Calculated properties

crystal & space group & system & method & result & measured \\
\hline
CaHfSb2 & R-3m & - & vdW-DF & calculated bandgap 0.00 eV & - \\
Nb2Mn2FeAl & Cmcm & - & DFT-PBEsol & density of states within about 0.4 eV of the Fermi energy 0.988 states/eV per atom; spin polarisation in the vicinity of the Fermi level 33.88 %; largest local magnetic moment (spin contribution) 1.525 Bohr magnetons & - \\
monoclinic Ba4Mg(CN2)4F2 & P2_1/c & - & r²SCAN shifted to the HSE06 gap & long-wavelength refractive index 1.90; clamped-ion dielectric permittivity ε(∞) 3.60; n(589 nm) 1.94; zero-frequency electronic birefringence Δn(0) 0.112; birefringence (λ = 589 nm) 0.124; Abbe coefficient 33 & - \\
InGa & Pmmm & - & DFT-r2SCAN & mean atomic volume 22.1 Å³ per atom & - \\
BaCu2Zn9 & I41/amd & - & DFT-r2SCAN & Re ε_r at 633 nm wavelength -13; imaginary permittivity ε″ at 633 nm 36 & - \\
orthorhombic Ni3Pt & Pmm2 & - & DFT-r2SCAN & D(E_F) 1.19 per eV per atom & - \\
Rb2Li2USe4 & C2/m & - & r²SCAN+rVV10 shifted to the HSE06 gap & calculated E_onset − E_g 0.13 eV; absorption threshold for vertical transitions at α = 10 μm⁻¹ 3.72 eV; direct contribution to the absorption coefficient at 589 nm 0.00 per μm; theoretical maximum power conversion efficiency of a 0.5 μm thick solar cell from direct absorption 4.1 % & - \\
trigonal RbScSnCl6 & P312 & - & r²SCAN+rVV10 & slope of E_g versus pressure -114 meV/GPa; calculated volumetric deformation potential of the energy gap 1.41 eV; calculated change in the smallest direct energy gap per unit volumetric strain 1.59 eV; bulk modulus 12.4 GPa & - \\
tetragonal barium tungstate & - & - & r²SCAN, under hydrostatic pressure & incompressibility 63 GPa & bulk modulus = 57 GPa (scheelite, powder x-ray diffraction under pressure) \\
NiSi2 & Fm-3m & (110) surface, no spin & DFT-r2SCAN & surface energy per unit area 1.22 J/m2 & - \\
monoclinic CaPdAs2 & P2_1/m & neutral Ca vacancy, periodic cell with 32 atoms & DFT-r2SCAN & density of states within about 0.4 eV of the Fermi energy 0.373 states/eV per atom & - \\
orthorhombic Rb2NaAlAs2 & Ibam & - & r²SCAN+rVV10 & single-axis rms displacement u_rms (Rb, 298 K) 0.147 Å; single-axis rms displacement u_rms (Na, 298 K) 0.133 Å; single-axis rms displacement u_rms (Al, 298 K) 0.104 Å; single-axis rms displacement u_rms (As, 298 K) 0.109 Å & - \\
triclinic PtC10N2H8Cl2F2 & P-1 & - & r²SCAN+rVV10 & elastic modulus c11 18.0 GPa; elastic modulus c12 7.9 GPa; elastic modulus c13 6.8 GPa; elastic modulus c22 25.1 GPa; elastic modulus c23 16.5 GPa; elastic modulus c33 38.7 GPa & - \\
LiAlSiO4 & I-4 & - & DFT-r2SCAN & calculated density 2.603 g cm⁻³; average distance from each atom to its closest neighbor 1.708 Å; cell parameter a 4.596 Å; c lattice constant 7.608 Å; average nearest-neighbor distance at the 4-coordinate Li site 2.059 Å & LiAlSiO4 (eucryptite): density = 2.667 g/cm³ \\
triclinic BaMoF6 (1-10) & P-1 & F termination above F and F, from the bulk band edges & DFT-HSE06 & surface ionisation energy 7.10 eV & - \\
Cs2SrCeSe4 & P2/m & - & DFT-HSE06 & calculated minimum vertical gap between the valence and conduction bands 1.92 eV; calculated E_g (with SOC) 1.53 eV; calculated minimum direct band gap with spin-orbit coupling 1.72 eV & - \\
RuCu3Al4 & P4/mmm & - & DFT-r2SCAN & mean atomic volume 13.0 Å³ per atom & - \\
tetragonal CaMnFeC2 & I-4m2 & - & DFT-r2SCAN & D(E_F) 0.44 per eV per atom & - \\
tetragonal Ga2STe2 & I4_1md & - & DD-PBE0 & calculated minimum direct energy gap 1.931 eV & - \\
orthorhombic SrCaAgZn & Amm2 & - & DFT-r2SCAN & elastic modulus c11 53.1 GPa; elastic modulus c12 27.0 GPa; elastic modulus c13 23.9 GPa; elastic modulus c22 39.6 GPa; elastic modulus c23 24.0 GPa; elastic modulus c33 39.8 GPa & - \\
orthorhombic La3PdN & Pnma & - & DFT-r2SCAN & D(E_F) 0.86 per eV per atom & - \\
tetragonal Ta3Co5B2 (001) & P4/mbm & Ta3B2 termination above 5 Co & DFT-r2SCAN & WF 3.97 eV & - \\
orthorhombic WIrO4 & Cmmm & (100) biaxial strain, ε = -1% & PET-OMAD-S (machine-learned potential) & strain energy per atom 3.968 meV per atom; mean biaxial stress (tension positive) -6.064 GPa & - \\
orthorhombic Sc4GeCSb & Cmcm & - & DFT-r2SCAN & CIELAB lightness L* 72; CIE 1976 a* coordinate -1; CIE 1976 b* coordinate 3; chroma C* 4 & - \\